Calculated properties

crystal & symmetry & system & observed & functional & remark & result \\
\hline
Y6MnSb2 & P-62m & - & - & r²SCAN+rVV10 & - & electrons per atom (filled shells, Y 4d) 2.1; band centre from the Fermi level (filled shells, Y 4d) -1.73 eV; electrons per atom (filled shells, Mn 3d) 5.5; band centre from the Fermi level (filled shells, Mn 3d) -3.15 eV; electrons per atom (filled shells, Sb 5s) 1.5; band centre from the Fermi level (filled shells, Sb 5s) -9.99 eV \\
crystalline Hf$_3$MoC$_4$ in contact with a-HfO$_2$, with 4.5 O/nm² at the interface & - & - & - & r²SCAN & a learned potential made the glass; this method failed its lab check & effective work function 3.773 eV \\
triclinic hafnium zirconium oxide Hf$_3$ZrO$_8$ & No. 1 & self-trapped electron & - & r²SCAN & - & trapping energy 0.44 eV; level below conduction band 1.35 eV; distortion energy 0.91 eV \\
hexagonal ZnCuAgY$_3$Al$_3$ & No. 174 & constrained to the Mg$_3$Y$_3$AgCuZn lattice & - & r²SCAN & - & computed band gap 0.00 eV \\
monoclinic La$_3$Pt$_3$Al$_8$ intermetallic & No. 12 & - & - & r²SCAN & - & mean Bader basin volume (La) 21.5 Å³; mean Bader basin volume (Pt) 34.4 Å³; mean Bader basin volume (Al) 13.6 Å³ \\
tetragonal Sr$_4$ZnGa$_2$ intermetallic & No. 139 & - & - & r²SCAN & - & mean Bader charge (Sr) 1.22 e; mean Bader charge (Zn) -1.42 e; mean Bader charge (Ga) -1.73 e \\
R-3m RbHoS2(0001) on F-43m InP(111)A, fit 3 & - & - & - & r²SCAN+rVV10 & - & work of separation 0.326 J/m²; shortest distance across 3.44 Å; interface dipole -1.59 eV \\
SrIrGe3 & I4mm & - & - & r²SCAN & - & superconducting gap 0.061 meV; London penetration depth 57 nm; coherence length 1500 nm; Sommerfeld coefficient with phonon enhancement 5.4 mJ/(K² mol of formula units); states of both spins at Fermi level 0.32 per eV per atom; plasma energy 4.1 eV \\
triclinic sodium manganese titanium sulfide Na$_3$MnTi$_2$S$_6$ & No. 2 & - & - & r²SCAN & - & largest spin moment within a sphere 4.27 μB \\
trigonal strontium calcium selenide SrCa$_2$Se$_3$ & No. 164 & N$_{\mathrm{Se}}$, crystallographic site 2d, x/a = 1/3, y/b = 2/3, z/c = 0.82 & - & r²SCAN+rVV10 with HSE06 band edges & - & zero phonon line (electron capture at charge 0) 1.92 eV; relaxation energy (electron capture at charge 0) 0.66 eV; mean phonon energy (electron capture at charge 0) 22 meV; lower bound on the Huang Rhys factor (electron capture at charge 0) 30.6; classical barrier to nonradiative capture (electron capture at charge 0) 0.60 eV; emission peak if radiative (electron capture at charge 0) 1.26 eV \\
hexagonal La(0001)/La$_4$Ti$_3$O$_{12}$(0001) interface & - & - & - & r²SCAN+rVV10 & this method failed a lab check: work of separation & work of separation 1.76 J/m² \\
VMnRu2 & Fm-3m & - & - & r²SCAN & - & shear modulus 111 GPa; Young's modulus 288 GPa; Poisson ratio 0.30; density 9.53 g/cm³; hydrostatic bulk modulus 239 GPa; universal anisotropy index 0.39 \\
Hf3O3N2 & Cmc21 & - & - & r²SCAN & signs depend on the cell's orientation & piezoelectric strain coefficient (d15) -2.6 pC/N; piezoelectric strain coefficient (d24) -1.2 pC/N; piezoelectric strain coefficient (d31) -0.5 pC/N; piezoelectric strain coefficient (d32) 0.8 pC/N; piezoelectric strain coefficient (d33) -2.9 pC/N \\
orthorhombic Pd$_5$Sn intermetallic & No. 67 & - & - & r²SCAN & - & interband ε2 (3 eV) 9.9; interband ε2 (5 eV) 5.8 \\
triclinic Tc$_6$Ti$_2$Mn$_3$Cu$_3$Ca$_2$O$_{24}$ & No. 1 & - & - & r²SCAN+U & - & largest atomic moment 4.07 μB; magnetisation 0.11 T; lead of parallel spins over the best other order -150 meV per magnetic atom \\
hexagonal Laves phase Fe$_2$Hf & - & - & Fe2Hf (Fd-3m): net moment 1.12 μB/atom (at 4.2 K) & r²SCAN & - & magnetic moment 1.23 μB/atom \\
monoclinic FeSbO$_2$F$_2$ (301) surface & No. 15 & top layer FeSbO$_2$F$_2$, then FeSbO$_2$F$_2$, from the bulk band edges & - & r²SCAN+U & - & surface electron affinity 5.49 eV \\
rhombohedral strontium ytterbium rhodium oxide Sr$_3$YbRhO$_6$ & No. 167 & evaluated at temperature T = 300 K & - & r²SCAN & - & median free path (heat carriers) 30 nm; median speed (heat carriers) 2.9 km/s; median lifetime (heat carriers) 8.9 ps \\
cubic zirconium phosphide ZrP & No. 225 & - & - & r²SCAN & - & states at the Fermi level per eV per atom of its element (Zr 4d) 0.73; states at the Fermi level per eV per atom of its element (P 3p) 0.12 \\
monoclinic gallium aluminum sulfide GaAlS$_3$ & No. 9 & - & - & PET-OMat-S (machine-learned potential) & - & lowest optical phonon at the zone centre (negative if imaginary) 86.64 cm⁻¹ \\
NaY(PO4)F & C2/m & holes & - & HSE06 + SOC & The holes are so heavy that they may hop rather than move in bands, which the calculation assumes & Seebeck coefficient at 900 K (doping 1e+18 per cm³) 900 μV/K; Seebeck coefficient at 900 K (doping 1e+19 per cm³) 702 μV/K; Seebeck coefficient at 900 K (doping 1e+20 per cm³) 504 μV/K; Seebeck coefficient at 900 K (doping 1e+21 per cm³) 305 μV/K \\
rhombohedral lead zinc telluride PbZnTe$_2$ & No. 166 & under an applied pressure of 1.5 GPa & - & SCAN & - & computed band gap 0.00 eV \\
trigonal Sr$_2$SF$_2$ & No. 164 & - & - & GGA-PBEsol & doubtful & hole mass (harmonic mean over directions) 1.460 m_e \\
rhombohedral Ta$_7$Fe$_6$ intermetallic & No. 166 & (10$\bar{1}$1) slab, 12.5-Å-thick slab & - & r²SCAN & doubtful & work function 4.14 eV \\
orthorhombic palladium nickel platinum silicide Pd$_2$NiPtSi$_2$ & No. 25 & 3/3 SL & - & r²SCAN & - & mean distance from Pt to its 8 nearest neighbours 2.545 Å \\
tetragonal Na$_2$KBN$_2$ & No. 139 & - & - & HSE & - & computed band gap 3.09 eV \\
CoMnS2 & P-4m2 & - & - & r²SCAN+rVV10 & - & formation energy -0.64 eV/atom \\
orthorhombic V$_5$Fe$_6$Sn intermetallic & No. 71 & - & - & r²SCAN & - & electrons per atom (filled shells, V 3d) 3.9; band centre from the Fermi level (filled shells, V 3d) -2.38 eV; electrons per atom (filled shells, Fe 3d) 6.8; band centre from the Fermi level (filled shells, Fe 3d) -2.91 eV; electrons per atom (filled shells, Sn 5s) 1.4; band centre from the Fermi level (filled shells, Sn 5s) -8.96 eV \\
TiVO4 & Cm & - & - & r²SCAN+U & - & site moments (V) 0.76 μB \\
tetragonal IrAgSn$_4$ intermetallic & No. 123 & - & - & GGA-PBEsol & - & lowest optical phonon at the zone centre (negative if imaginary) 66.23 cm⁻¹ \\
GaAl4P5 & Imm2 & O on P's site, site 4d at 0 0.1 0.75 & - & r²SCAN with HSE06 band edges & - & unpaired electrons (charge +1) 0.00; unpaired electrons (charge 0) 1; unpaired electrons (charge -1) 0.00 \\
Na4Ga3Ge3O12Cl & P-43n & - & - & r²SCAN & - & volume 16.5 Å³/atom \\